compound, symmetry, case, theory, remark, volume [Å³/atom], measured
ZrV2O, No. 65, -, r²SCAN, doubtful, 13, -
B7N4As3, No. 119, -, r²SCAN, -, 9, -
Fe14CoZn, No. 65, -, r²SCAN, -, 12, -
Pb3MgS4, P4/mmm, +3% biaxial strain in the (001) plane, MACE-MPA-0 (machine-learned potential), -, 27, -
MgAuZn, No. 6, -, HISS, -, 17, -
Hf4WCN4, I4mm, -, MS0, -, 11, -
Pb2O3, No. 148, -, PBEsol, -, 17, Pb2O3 (P21/c): volume 15.28 Å³/atom (diffraction)
MnP-type NiGe, -, -, HSEsol, -, 13, volume 13.40 Å³/atom (diffraction)
K2PdC2, P-3m1, -, r²SCAN, -, 24, -
KSiTe, No. 202, -, r2SCAN+rVV10, -, 33, -
Ag4TeO5, No. 87, -, r²SCAN, -, 14, -
Cr6S, No. 162, -, HSE06, -, 12, -
RbPaSe2S, No. 123, -, r2SCAN+rVV10, -, 31, -
BaScSnF, P4/nmm, -, vdW-DF3-opt2, -, 27, -
MgWO4, No. 88, -, PET-OMat-S (machine-learned potential), -, 11, MgWO4 (P2/c): volume 10.98 Å³/atom (diffraction)
Ba2AuAs, No. 225, -, r²SCAN, -, 32, -
ordered TiSe1.75S0.25, No. 8, -, r2SCAN+rVV10, -, 22, -
Cs2LiLuI6, No. 139, -, SevenNet-0 (machine-learned potential), -, 43, -
C20H14N2, No. 2, -, r2SCAN+D3(BJ)-ATM, -, 9, "volume 9.23 Å³/atom (293 K, diffraction)"
NbAg3, No. 225, -, WC, -, 17, -
PbCdSe2, No. 26, -, PBEsol, -, 32, -
SrIrCl6, No. 12, -, r2SCAN+rVV10, -, 25, -
Sr2CuO3, Immm, -1.2% biaxial strain in the (001) plane, SevenNet-0 (machine-learned potential), -, 15, unstrained Sr2CuO3 (Immm): volume 14.54 Å³/atom (diffraction)
HfMn2O6, P-31m, -, r²SCAN, not the ground state, 10, -
Sc3Os3Ge2B, P-6, -, r²SCAN, -, 15, -
Mg5VI12, No. 12, -, r2SCAN+U+rVV10, -, 34, -
double perovskite Sr2AlNbO6, -, -, r2SCAN+D3, -, 12, -
Nb5Cr4Al, No. 123, -, r²SCAN, -, 15, -
K2SrOsO6, No. 87, -, r²SCAN, -, 16, -
Th3PN3, No. 148, -, r²SCAN, -, 21, -
TiAs, P4/nmm, -, MS1, -, 17, -
BaSb3, No. 14, -, PET-OMat-S (machine-learned potential), -, 37, -